Compound & Space group & Functional & Result & measured \\
\hline
Sc6Pd5Au & No. 65 & r²SCAN & scandium 3d density of states at the Fermi energy per eV per scandium atom 0.70; palladium 4d density of states at the Fermi energy per eV per palladium atom 0.19; gold 5d density of states at the Fermi energy per eV per gold atom 0.10 & - \\
Mg14CuBi & P-6m2 & r²SCAN & interband contribution to ε2 at 3 eV 5.0; interband contribution to ε2 at 5 eV 1.1 & - \\
CaBeSi & No. 129 & r²SCAN & heat of formation -0.35 eV per atom & - \\
C16H10S2 & P-1 & r2SCAN+rVV10 & theoretical band gap Eg 2.96 eV & - \\
Ta2VRu5 & No. 55 & r²SCAN & small-sphere absorption in water over the 400–700 nm range 6.4 μm²/μm³; small-sphere absorption in water over the 700–1350 nm range 3.3 μm²/μm³ & - \\
Sn8GePb7 & No. 81 & GGA-PBEsol & heat of formation 0.18 eV per atom & - \\
ZrAu3Zn2 & No. 164 & r²SCAN & plasma energy 4.04 eV; square root of the mean-square Fermi velocity 5.22 ×10⁵ m/s; resistivity–mean free path product (ρλ) 17.5 ×10⁻¹⁶ Ω m²; minimum plasma frequency 3.53 eV; largest principal plasma frequency 4.27 eV; ρλ along the most favorable axis 16.0 ×10⁻¹⁶ Ω m² & - \\
rock-salt lead monoselenide & - & r2SCAN+rVV10 & average volume per atom 28.9 Å³/atom & volume 28.45 Å³/atom (120 K, diffraction) \\